{"formula": "hexagonal Mn2Mo3O8", "sg": "P63mc, #186", "experimental value": "a = 5.797 Å (Zn2Mo3O8 type, hexagonal)", "xc": "r2SCAN+D3", "remark": "D3 may have made this false", "a [angstrom]": 5.768, "lattice constant c [angstrom]": 10.184}
{"formula": "Ba3V2O8", "sg": "R-3m", "case": "-1% biaxial strain in the (0001) plane", "experimental value": "unstrained Ba3V2O8 (R-3m): density 5.14 g/cm³; unstrained Ba3V2O8 (R-3m): a = 5.762, c = 21.287 Å (diffraction)", "xc": "DFT-r2SCAN", "a [angstrom]": 5.732, "lattice constant c [angstrom]": 21.49, "mass per unit volume [g/cm3]": 5.229, "avg. NN distance rNN [angstrom]": 1.930, "shortest bond length from O to its first coordination sphere [angstrom]": 1.700, "distance from O to its farthest first-shell neighbor [angstrom]": 1.712}
{"formula": "cubic FeIr7", "sg": "Fm-3m, #225", "xc": "DFT-r2SCAN", "remark": "not the ground state", "a [angstrom]": 7.664, "mass per unit volume [g/cm3]": 20.68, "avg. NN distance rNN [angstrom]": 2.710}
{"formula": "rhombohedral Hf2ZrN2", "sg": "R3m, #160", "case": "C_N (next to 3 Hf and 3 Zr), substituted fraction x = 1/14", "xc": "DFT-r2SCAN", "a [angstrom]": 3.222, "lattice constant c [angstrom]": 23.49, "average nearest-neighbor distance at the 6-coordinate dopant site [angstrom]": 2.277, "relative change in volume per atom [%]": 0.392}